Task: estimate the Eliashberg theory (on r2SCAN's linear response, with PBEsol's spin-orbit correction) result for monoclinic Y$_5$SiTe$_5$ (C2/m).
Answer: Sommerfeld coefficient γ in r2SCAN, with any correction for spin-orbit coupling 7.28 mJ/(mol K²), superconducting temperature by anisotropic Eliashberg theory in r2SCAN, with any correction for spin-orbit coupling 0.0 K, electron-phonon coupling λ 0.18, superconducting temperature by isotropic Eliashberg theory in r2SCAN, with any correction for spin-orbit coupling 0.0 K, product of λ and the phonons' mean square energy in r2SCAN, with any correction for spin-orbit coupling 56 meV² and logarithmic mean energy of the phonons that couple in r2SCAN, with any correction for spin-orbit coupling 13.8 meV

Task: estimate the r²SCAN result for tetragonal BaNiPdGe$_2$ (I$\bar{4}$m2).
Answer: states at the Fermi level per eV per atom of its element (Ba 5d) 0.41, states at the Fermi level per eV per atom of its element (Ni 3d) 0.70, states at the Fermi level per eV per atom of its element (Pd 4d) 0.28, states at the Fermi level per eV per atom of its element (Ge 4s) 0.050 and states at the Fermi level per eV per atom of its element (Ge 4p) 0.52

Q: What does HSE06 give for orthorhombic PrScO$_3$?
A: The electronic permittivity is 4.27, the refractive index is 2.07, the birefringence is 0.046, the reflectance below the gap is 0.121 and the electronic polarisability is 8.18 Å³ per formula unit.
Experiment gives PrScO3 (Pnma) a refractive index of 2.15 (film, at 400 nm, ellipsometry).

Q: What does r2SCAN+rVV10 shifted to the HSE06 gap give for monoclinic Cs$_4$OCl$_2$ (C2/m)?
A: The refractive index at long wavelengths is 1.72, the electronic permittivity is 2.97, the refractive index at 589 nm is 1.76, the birefringence at long wavelengths is 0.016, the birefringence at 589 nm is 0.017 and the Abbe number is 28.

Q: What does rVV10 give for SbO2At (Cmcm) (+2% biaxial strain in the (001) plane)?
A: The density of states within about 0.2 eV of the Fermi level is 0.560 states/eV per atom, the energy relative to the unstrained cell is 6.837 meV/atom and the mean in-plane stress, positive in tension is 2.490 GPa.

Q: What does r²SCAN give for the (101) surface of MgPd5Te (P4/mmm) (ending in half a plane of Pd over Pd and Pd)?
A: The work function is 4.48 eV.

Task: estimate the r²SCAN result for orthorhombic CrIr$_2$Al$_8$ (Immm).
Answer: shear modulus 95.5 GPa, Young's modulus 235 GPa, Poisson ratio 0.23, density 6.68 g/cm³, hydrostatic bulk modulus 144 GPa and universal anisotropy index 0.25

Q: What does r²SCAN give for triclinic SrLaTa$_2$O$_3$N$_3$ (P1)?
A: The shear modulus is 93.7 GPa, the Young's modulus is 237 GPa, the Poisson ratio is 0.27, the density is 8.52 g/cm³, the hydrostatic bulk modulus is 167 GPa and the universal anisotropy index is 1.1.

Task: estimate the r2SCAN+D3(BJ)+SOC result for monoclinic YSAt (P2$_1$/m).
Answer: hole mass (harmonic mean over directions) 0.501 m_e

Task: estimate the r²SCAN result for tetragonal Re$_2$AlSi$_3$ (P4mm).
Answer: root-mean-square Fermi velocity 6.09 10⁵ m/s

Q: What does PBEsol give for the (110) tetragonal Pd$_4$Au$_5$ surface (I4/mmm) (12.0 Å thick film)?
A: The work function is 5.38 eV.

Task: estimate the r2SCAN+rVV10 result for orthorhombic Cu$_2$CdSiTe$_2$Se$_2$ (Fmm2).
Answer: energy above hull 32 meV/atom, cohesive energy 3.41 eV/atom, density 5.71 g/cm³ and formation energy with spin-orbit coupling -0.306 eV/atom

Task: estimate the r²SCAN result for cubic NbNi$_6$Al (Fm$\bar{3}$m).
Answer: formation energy -0.33 eV per atom

Q: What does PBEsol+DMFT at 600 K with a fixed double counting give for tetragonal ScMn$_2$Ga$_5$ (P4/mmm) (double counting: fixed, bands: pbesol, kelvin: 600)?
A: The magnetic ions' share of the states at the poorer edge of the gap by DMFT, taken as 0 if there is no gap or a wide band sets it is 0.00 % and the mean lasting moment of the Mn atoms by DMFT is 2.95 μB.

Task: estimate the r2SCAN+U result for orthorhombic PbCuVO$_4$(OH) (Pnma).
Answer: nearest neighbours (O–H) 0.98 Å, nearest neighbours (V–O) 1.68 Å, nearest neighbours (Cu–O) 1.94 Å and nearest neighbours (Pb–O) 2.47 Å

Q: What does r²SCAN give for monoclinic Ti$_3$Rh$_2$Pd$_2$ (C2/m)?
A: The interband ε2 (3 eV) is 26 and the interband ε2 (5 eV) is 10.

Task: estimate the HSE12s result for orthorhombic GeNb$_3$C$_3$Sn (Pmm2) (+1.5% equibiaxial strain in (001)).
Answer: theoretical band gap 0.00 eV

Q: What does r2SCAN+rVV10 give for monoclinic La$_4$Bi$_2$N$_2$Se (C2/m)?
A: The mean interband ε2 from 800 to 2500 nm is 3.1.

Task: estimate the HSE06 result for a neutral Sb-site vacancy (next to 1 Al, 2 Ga and 1 In) in monoclinic InGa$_4$AlSb$_6$ (P2) (24-atom cell, μ$_i$ = μ$_i$(pure element)) (remark: doubtful: it includes the strain energy of another functional's geometry).
Answer: formation energy 3.06 eV

Task: estimate the HSE06 (on a learned potential's structures, which DFT didn't relax again where its forces were small, with any size correction from that potential's own relaxations, and in HSE06's lattice) result for α-Ga$_2$O$_3$.
Answer: migration barrier for interstitial Cu along the easiest path, by HSE06 1.37 eV

Q: What does HSE06 give for CsK2CdI5 (I4/mcm)?
A: The theoretical band gap is 3.50 eV.

Q: What does r²SCAN give for the (110) surface of Fe2ZnAl3 (I4122)?
A: The surface energy is 1.67 J/m².

Q: What does r²SCAN give for orthorhombic Sc$_2$ZrNiCu$_2$In$_3$ (Amm2)?
A: The elastic constant (C11) is 116 GPa, the elastic constant (C12) is 97.2 GPa, the elastic constant (C13) is 91.7 GPa, the elastic constant (C22) is 172 GPa, the elastic constant (C23) is 62.2 GPa and the elastic constant (C33) is 183 GPa.

Task: estimate the PBEsol result for cubic W$_2$Rh (Fd$\bar{3}$m).
Answer: lowest optical phonon at the zone centre (negative if imaginary) 45.12 cm⁻¹

Task: estimate the r2SCAN+rVV10 result for IrCs₂Cl₆ (Fm3̄m).
Answer: volume 28.7 Å³ per atom

Task: estimate the r2SCAN+rVV10 shifted to the HSE06 gap result for trigonal Li$_2$HfBr$_6$ (P$\bar{3}$1c).
Answer: refractive index at long wavelengths 1.96, electronic permittivity 3.83, refractive index at 589 nm 2.02, birefringence at long wavelengths 0.017, birefringence at 589 nm 0.017 and Abbe number 22

Q: What does r²SCAN give for monoclinic Ta$_2$PdS$_5$ (C2/m)?
A: The wavelength (dip in reflectance) is 580 nm and the reflectance (dip in reflectance) is 29 %.

Q: What does r2SCAN+rVV10 give for triclinic AgP$_{15}$ (P$\bar{1}$)?
A: The hole mass (at 24° from [11−1]) is 0.45 m_e, the hole mass (at 10° from [011]) is 0.79 m_e and the hole mass (at 21° from [1−11]) is 7.5 m_e.

Task: estimate the HSE06 result for substitutional As next to substitutional Si in diamond-cubic Ge (Fd$\bar{3}$m) (remark: shallow levels aren't counted).
Answer: only stable charge 1 e

Q: What does r²SCAN give for RaSrZrSnO6 (F-43m)?
A: The energy above hull is 27 meV/atom, the cohesive energy is 5.91 eV/atom, the density is 7.15 g/cm³ and the formation energy with spin-orbit coupling is -2.980 eV/atom.

Task: estimate the r²SCAN result for orthorhombic HfFeGa$_2$ (Pnma).
Answer: states at Fermi level with spin-orbit coupling 0.45 per eV per atom

Q: What does r²SCAN give for NbV6W (Amm2)?
A: The volume is 14.3 Å³ per atom.